compound  space group  system  observed  theory  remark  calculated band gap [eV]
BaNbVO₆  P3  -  -  hybrid DFT (HSE06)  -  4.22
SrMg₅In₇  Imm2  -  -  DFT (r2SCAN)  -  0.00
bismuth zinc oxyborate  Pba2  -  Bi2ZnB2O7 (phase not stated): band gap 3.03 eV  r²SCAN, corrected for spin-orbit coupling  -  2.68
TaMnRuAl  P4mm  -  -  DFT (r2SCAN)  -  0.00
RbBa2SbO  P4/mmm  -  -  MGGAC  -  0.82
C₃₈H₂₄Co₂N₆O₁₀  P1̄  -  -  hybrid DFT (HSE06)  -  3.33
CsLiSnBr₄Cl₂  C2  -3% biaxial (001) strain at constant perpendicular cell length  -  hybrid DFT (HSE06)  -  3.45
C6H14Fe2N4O4Se2  P-1  -  -  HISS  -  2.62
Mg₂SnPbS₂Se₂  Cm  -  -  HISS  -  1.82
La2Y3LuO9  P3m1  -1.6% biaxial strain in the (10-10) plane  -  hybrid DFT (HSE06)  -  5.47
Pt₂GaTe₃  P3̄m1  -  -  hybrid DFT (HSE06)  -  0.00
CuAlSe2  C2  -  CuAlSe2 (chalcopyrite, I-42d): band gap 2.67 eV (298 K)  r²SCAN+D3(BJ)  -  1.58
zircon-type tantalum orthoborate  -  -  -  DFT (r2SCAN)  -  4.04
manganous oxide  Cmc2₁  -  MnO (Fm-3m): band gap 3.6 eV  r²SCANh  doubtful: it relaxed to a cell whose proportions differ from the given one's by over 8%  1.57
Al₅N₃As₂  I4/mmm  -  -  rSCAN  -  0.00
TiRuIrAl  F4̄3m  -  -  M11  -  5.02
Cu₂WSe₅  C2/m  -  -  hybrid DFT (HSE06)  -  0.00
C₁₄H₂₄Cu₂O₂₂  P1̄  -  -  hybrid DFT (HSE06)  -  4.42
BaHg2F8  I422  -  -  hybrid DFT (HSE06)  -  2.35
Gd₂HgS₄  Fd3̄m  -  -  hybrid DFT (HSE06)  -  1.17
Si₆CSn₄Ge  P1  -  -  hybrid DFT (HSE06)  -  0.36
ZrSn₃O₈  Pmn2₁  -  -  hybrid DFT (HSE06)  -  3.15
RbKZrTe3  C2/m  -  -  hybrid DFT (HSE06)  -  1.77
Cs₂SrHgF₆  Fm3̄m  -  -  hybrid DFT (HSE06)  -  5.31
Rh₂In₃  P3̄m1  uniaxially strained by -2.4% along [0001]  -  PBEsol+DMFT  -  0.00
SnGe₁₁Si₂  R3m  at 2 GPa  -  hybrid DFT (HSE06)  -  0.49
magnesium selenide  P4₂/mnm  (100)-plane biaxial strain: +1.6%  unstrained MgSe (zinc blende, F-43m): band gap 4.05 eV (300 K)  evGW@r²SCAN  -  4.77
Cr₂GeO₄F₂  Pnma  -  -  hybrid DFT (HSE06)  -  5.06
YRh₃Sn₂  P6mm  -  -  DFT (r2SCAN)  -  0.00
zirconium disilicide  Cmcm  uniaxially strained by +3% along [100], zero transverse strain  unstrained ZrSi2 (Cmcm): band gap 0 eV (metallic, no gap)  hybrid DFT (HSE06)  -  0.00
SrAgAl6  P4/mmm  -  -  DFT (r2SCAN)  -  0.00
GeSi₂As₃  C2/m  -  -  hybrid DFT (HSE06)  -  1.33